Calculated properties

* tetragonal B2Fe2Gd [I4/mmm, tetragonal], (100)-oriented surface, thickness t = 3.6 Å: PBEsol+DMFT linear specific heat coefficient γ 78.95 mJ/(mol K²)
* orthorhombic HfZn5Zr6 [Immm, orthorhombic]: r2SCAN meta-GGA distance to the convex hull 76 meV/atom, atomization energy per atom 4.18 eV atom⁻¹, density of states at the Fermi level 0.72 per eV per atom, band-structure Sommerfeld coefficient γ_band 20.4 mJ/(mol K²), D_calc 7.62 g/cc, ΔHf (incl. SOC) -0.197 eV atom⁻¹
* Cu-substituted Au5Sn (4 of 20 Au sites): r2SCAN meta-GGA reaction volume change ΔV/V0 (elements → compound) -3.98 %, formation energy relative to the pure elements -0.0268 eV/atom, E(compound) − E(competing phases) 0.056 eV/atom
* BaZrN2 [P4/nmm]: r2SCAN, harmonic ratio of upper to lower edge energy of the lowest-energy phonon gap with the r2SCAN meta-GGA (taken as 1 if gapless) 1, zero-point energy (ZPE) calculated with r2SCAN 53.8 meV/atom, r2SCAN vibrational entropy at 298 K 103.6 J/(mol K)
* AlC2Hf3 MAX phase: r2SCAN, harmonic, at constant volume lattice specific heat at 298 K in the harmonic approximation (r2SCAN) 120.6 J/(mol K)
* tetragonal AgInS4Zn2 [I-42m, tetragonal]: r2SCAN meta-GGA constant-volume heat capacity at 50 K 60.8 J/(mol K), constant-volume heat capacity at 100 K 112.8 J/(mol K), constant-volume heat capacity at 200 K 165.6 J/(mol K), constant-volume heat capacity at 298 K 182.4 J/(mol K), constant-volume heat capacity at 600 K 195.2 J/(mol K), constant-volume heat capacity at 1000 K 197.6 J/(mol K)
* Pd2S3 [R-3m]: PBEsol+DMFT linear specific heat coefficient γ 7.340 mJ/(mol K²)
* tetragonal SnVZr [P4/nmm, tetragonal]: r2SCAN meta-GGA distance to the convex hull 64 meV/atom, atomization energy per atom 4.93 eV atom⁻¹, density of states at the Fermi level 0.50 per eV per atom, band-structure Sommerfeld coefficient γ_band 3.51 mJ/(mol K²), D_calc 7.22 g/cc, ΔHf (incl. SOC) -0.388 eV atom⁻¹
* orthorhombic perovskite calcium ruthenium trioxide (CaRuO3): r2SCAN meta-GGA entropy of lattice vibrations at 50 K 3.5 J/(mol K), entropy of lattice vibrations at 100 K 18.5 J/(mol K), entropy of lattice vibrations at 200 K 59.5 J/(mol K), entropy of lattice vibrations at 298 K 95.5 J/(mol K), entropy of lattice vibrations at 600 K 172.5 J/(mol K), entropy of lattice vibrations at 1000 K 234.0 J/(mol K)
* rhombohedral Hf2NPd [R-3m, rhombohedral]: PBEsol+DMFT linear specific heat coefficient γ 5.880 mJ/(mol K²)
* tetragonal Al4Ba [I4/mmm, tetragonal]: r2SCAN meta-GGA distance to the convex hull 316 meV/atom, atomization energy per atom 3.24 eV atom⁻¹, density of states at the Fermi level 0.37 per eV per atom, band-structure Sommerfeld coefficient γ_band 4.30 mJ/(mol K²), D_calc 3.44 g/cc [expt.: density = 3.54 g/cm³ (X-ray density)]
* monoclinic In2Mg [P2/m, monoclinic]: r2SCAN meta-GGA distance to the convex hull 17 meV/atom, atomization energy per atom 2.26 eV atom⁻¹, density of states at the Fermi level 0.39 per eV per atom, band-structure Sommerfeld coefficient γ_band 2.76 mJ/(mol K²), D_calc 5.91 g/cc
* orthorhombic platinum silicide (PtSi): r2SCAN meta-GGA distance to the convex hull 0.0 meV/atom, atomization energy per atom 5.86 eV atom⁻¹, density of states at the Fermi level 0.22 per eV per atom, band-structure Sommerfeld coefficient γ_band 1.06 mJ/(mol K²), D_calc 12.29 g/cc, ΔHf (incl. SOC) -0.665 eV atom⁻¹ [expt.: density = 12.394 g/cm³ (MnP type, X-ray density), formation enthalpy = -120 kJ/mol (298.15 K)]
* tetragonal GeLa6Zn [I4/mmm, tetragonal]: r2SCAN meta-GGA distance to the convex hull 93 meV/atom, atomization energy per atom 3.91 eV atom⁻¹, density of states at the Fermi level 0.78 per eV per atom, band-structure Sommerfeld coefficient γ_band 14.72 mJ/(mol K²), D_calc 6.61 g/cc
* rhombohedral As2CaIn2 [R-3m, rhombohedral]: DFT (PBEsol) lowest zone-center optical phonon frequency (negative if imaginary) 55.13 cm-1, average linear thermal expansion coefficient at 300 K 11.53 ×10⁻⁶ K⁻¹, linear thermal expansion coefficient perpendicular to the c axis at 300 K 10.64 ×10⁻⁶ K⁻¹, CTE ∥ c at 300 K 13.33 ×10⁻⁶ K⁻¹, overall Grueneisen parameter (T = 300 K) 1.177, Cp at 300 K 121.30 J/(mol K)
* Mg2MoCo5B2 [P4/mbm]: r2SCAN meta-GGA distance to the convex hull 125 meV/atom, atomization energy per atom 4.56 eV atom⁻¹, density of states at the Fermi level 0.35 per eV per atom, band-structure Sommerfeld coefficient γ_band 8.4 mJ/(mol K²), D_calc 6.97 g/cc
* cubic HfPd6Sn [Fm-3m, cubic]: r2SCAN meta-GGA average linear thermal expansion coefficient at 300 K 11.60 ×10⁻⁶ K⁻¹, overall Grueneisen parameter (T = 300 K) 2.541, Cp at 300 K 198.48 J/(mol K), S at 298.15 K 304.32 J/(mol K)
* MgSnPSb [I212121]: r2SCAN meta-GGA lowest zone-center optical phonon frequency (negative if imaginary) 65.60 cm-1, average linear thermal expansion coefficient at 300 K 4.463 ×10⁻⁶ K⁻¹, overall Grueneisen parameter (T = 300 K) 0.504, Cp at 300 K 92.40 J/(mol K), S at 298.15 K 137.16 J/(mol K)
* trigonal CeGe2Ni2Th [P-3m1, trigonal]: r2SCAN meta-GGA distance to the convex hull 0.0 meV/atom, atomization energy per atom 5.28 eV atom⁻¹, density of states at the Fermi level 0.49 per eV per atom, band-structure Sommerfeld coefficient γ_band 6.84 mJ/(mol K²), D_calc 8.92 g/cc, ΔHf (incl. SOC) -0.787 eV atom⁻¹
* trigonal MgMnO6Te [P312, trigonal]: r2SCAN+U constant-volume heat capacity at 50 K 12.6 J/(mol K), constant-volume heat capacity at 100 K 47.7 J/(mol K), constant-volume heat capacity at 200 K 115.2 J/(mol K), constant-volume heat capacity at 298 K 157.5 J/(mol K), constant-volume heat capacity at 600 K 203.4 J/(mol K), constant-volume heat capacity at 1000 K 216.0 J/(mol K)
* orthorhombic Al5HfRu6 [Immm, orthorhombic]: r2SCAN meta-GGA distance to the convex hull 0.0 meV/atom, atomization energy per atom 5.92 eV atom⁻¹, density of states at the Fermi level 0.78 per eV per atom, band-structure Sommerfeld coefficient γ_band 22.0 mJ/(mol K²), D_calc 9.16 g/cc, ΔHf (incl. SOC) -0.745 eV atom⁻¹
* monoclinic Au3La2Pt2 [C2/m, monoclinic]: r2SCAN meta-GGA distance to the convex hull 55 meV/atom, atomization energy per atom 5.11 eV atom⁻¹, density of states at the Fermi level 0.38 per eV per atom, band-structure Sommerfeld coefficient γ_band 6.30 mJ/(mol K²), D_calc 13.54 g/cc, ΔHf (incl. SOC) -0.872 eV atom⁻¹
* monoclinic Ir2La4Ru [C2/m, monoclinic]: r2SCAN meta-GGA distance to the convex hull 19 meV/atom, atomization energy per atom 5.76 eV atom⁻¹, density of states at the Fermi level 0.52 per eV per atom, band-structure Sommerfeld coefficient γ_band 8.54 mJ/(mol K²), D_calc 9.68 g/cc, ΔHf (incl. SOC) -0.565 eV atom⁻¹
* rhombohedral Se8SrZr4 [R-3m, rhombohedral]: r2SCAN+rVV10 distance to the convex hull 8 meV/atom, atomization energy per atom 5.35 eV atom⁻¹, density of states at the Fermi level 0.36 per eV per atom, band-structure Sommerfeld coefficient γ_band 11.0 mJ/(mol K²), D_calc 5.00 g/cc
* cubic Al2Ca6FN [Fm-3m, cubic]: r2SCAN meta-GGA distance to the convex hull 1 meV/atom, atomization energy per atom 3.57 eV atom⁻¹, density of states at the Fermi level 0.66 per eV per atom, band-structure Sommerfeld coefficient γ_band 15.5 mJ/(mol K²), D_calc 2.31 g/cc
* monoclinic Al2Ba5Ge7 [C2/m, monoclinic]: r2SCAN meta-GGA distance to the convex hull 3 meV/atom, atomization energy per atom 3.81 eV atom⁻¹, density of states at the Fermi level 0.32 per eV per atom, band-structure Sommerfeld coefficient γ_band 10.5 mJ/(mol K²), D_calc 5.08 g/cc
* orthorhombic IrNbSi [Pnma, orthorhombic]: r2SCAN meta-GGA constant-volume heat capacity at 50 K 14.1 J/(mol K), constant-volume heat capacity at 100 K 36.6 J/(mol K), constant-volume heat capacity at 200 K 58.2 J/(mol K), constant-volume heat capacity at 298 K 66.0 J/(mol K), constant-volume heat capacity at 600 K 72.3 J/(mol K), constant-volume heat capacity at 1000 K 74.1 J/(mol K)
* tetragonal AlPd9V2 [P4/mmm, tetragonal]: r2SCAN meta-GGA distance to the convex hull 4 meV/atom, atomization energy per atom 4.55 eV atom⁻¹, density of states at the Fermi level 0.58 per eV per atom, band-structure Sommerfeld coefficient γ_band 16.3 mJ/(mol K²), D_calc 10.36 g/cc
* tetragonal Si2TcV5 [P-4m2, tetragonal]: r2SCAN meta-GGA distance to the convex hull 0.0 meV/atom, atomization energy per atom 5.49 eV atom⁻¹, density of states at the Fermi level 0.45 per eV per atom, band-structure Sommerfeld coefficient γ_band 8.56 mJ/(mol K²), D_calc 6.63 g/cc
* orthorhombic AlB2Fe2 [Cmmm, orthorhombic]: r2SCAN meta-GGA constant-pressure heat capacity at 300 K 91.5 J/(mol K), specific heat capacity at 300 K 0.571 kJ/(kg K), Cel 0.5 J/(mol K)
* tetragonal NbSnTiV [P4/nmm, tetragonal], double counting: fixed, bands: pbesol, kelvin: 600: PBEsol+DMFT at 600 K with a fixed double counting magnetic-ion character at the poorer band edge in DMFT, set to 0 if gapless or if a wide band determines the gap 0.00 %, electronic heat capacity coefficient by DMFT 6.8 mJ/(mol K²)
* tetragonal Ni2P2Zr [I4/mmm, tetragonal], (100) biaxial strain, ε = -0.5%: PBEsol+DMFT linear specific heat coefficient γ 3.790 mJ/(mol K²)